Mn3Pt in P-4m2, +4.5% isotropic strain within the (100) plane / DFT-PBEsol / mean atomic volume: 13.2 Å³/atom [lab value: unstrained Mn3Pt (Pm-3m): volume 14.08 Å³/atom (diffraction)]
Fr6O2IBr in P-6m2 / DFT-r2SCAN / mean atomic volume: 42.3 Å³/atom
Ag2SnBiTe4 in P2/m / DFT-PBEsol / mean atomic volume: 27.4 Å³/atom
SrO in P6_3/mmc, +1% isotropic strain within the (11-20) plane / PET-OMat-S+D3(BJ) (machine-learned potential) / mean atomic volume: 17.1 Å³/atom [lab value: unstrained SrO (Fm-3m): volume 14.99 Å³/atom (diffraction)]
C8H23Cl2N3V in Cc / r²SCAN+rVV10 / mean atomic volume: 9.6 Å³/atom
ordered GeAs0.5P0.5 in Amm2, superlattice period 1 + 1 / DFT-PBEsol / mean atomic volume: 18.7 Å³/atom
MgCrSiO5 in C2/c / r²SCAN+U / mean atomic volume: 10.2 Å³/atom
K2PdHg2Cl8 in C2/m, +3% isotropic strain within the (100) plane / DFT-PBEsol / mean atomic volume: 27.6 Å³/atom
C6H12N2S4 in C2/m / r²SCAN+rVV10 / mean atomic volume: 10.8 Å³/atom [lab value: volume 11.78 Å³/atom (298 K, diffraction)]
MoxMn1−xO2 (x = 0.75) in P4_2/mnm, random solid solution / r²SCAN+U / mean atomic volume: 11.2 Å³/atom
La2MnTiO6 in P2_1/c / r²SCAN+U / mean atomic volume: 12.8 Å³/atom
RbTl2CuCl5 in I4/mcm / r²SCAN+rVV10 / mean atomic volume: 26.8 Å³/atom